Simulation summary

compound; space group; method; result; experiment
CdZnSe2; P-4m2, No. 115; DFT-HSE06; theoretical min. direct gap 1.84 eV; CdZnSe2 (alloy, F-43m): band gap = 2.1 eV (experimental value quoted from Adachi's 2009 compilation)
double perovskite Ba2LuTaO6; -; GW (G0W0 from r2SCAN); "theoretical min. direct gap 5.56 eV; QP weight at the VBM 0.76; quasiparticle renormalization factor Z at the CBM 0.83; theoretical electronic band gap E_g with SOC included 5.32 eV; theoretical direct gap E_g,dir with spin-orbit coupling included 5.32 eV"; -
Cs2NaPO4; P21/m, No. 11; DFT-r2SCAN; theoretical min. direct gap 5.31 eV; -
SrLa2Se4; I-42d; DFT-HSE06; "theoretical min. direct gap 2.64 eV; theoretical electronic band gap E_g with SOC included 2.48 eV; theoretical direct gap E_g,dir with spin-orbit coupling included 2.48 eV"; -
Mg3HgS4; P-43m, No. 215; GW (G0W0 from r2SCAN); "theoretical min. direct gap 3.64 eV; QP weight at the VBM 0.77; quasiparticle renormalization factor Z at the CBM 0.81; theoretical electronic band gap E_g with SOC included 3.62 eV; theoretical direct gap E_g,dir with spin-orbit coupling included 3.62 eV"; -
LaPdBi; F-43m; vdW-DF3-opt2; theoretical min. direct gap 0.32 eV; -
BiGa2AlSe6; C2/c, No. 15; DFT-HSE06; "theoretical min. direct gap 2.32 eV; theoretical electronic band gap E_g with SOC included 1.88 eV; theoretical direct gap E_g,dir with spin-orbit coupling included 1.97 eV"; -
C14H18Ag2Br4N2; P21/c, No. 14; DFT-HSE06; "theoretical min. direct gap 3.10 eV; theoretical electronic band gap E_g with SOC included 2.98 eV"; -
Na2MnIn2O6; C2/m, No. 12; DFT-HSE06; theoretical min. direct gap 3.77 eV; -
HfZrO4; P-4m2, No. 115; DFT-HSE06; "theoretical min. direct gap 6.03 eV; theoretical electronic band gap E_g with SOC included 5.95 eV"; -
Rb3HgPd2F9; P-3m1, No. 164; DFT-HSE06; theoretical min. direct gap 3.25 eV; -
C9H15N3O6S; P-1; r2SCAN+rVV10; theoretical min. direct gap 2.52 eV; -